[optB86b-vdW] Li3PO4 (I-42m, no. 121): cell volume per atom = 9.7 Å³/atom; vs expt.: Li3PO4 (Pnma): volume 9.89 Å³/atom (diffraction)
[LDA] MoAg (Pmma, no. 51): cell volume per atom = 15.4 Å³/atom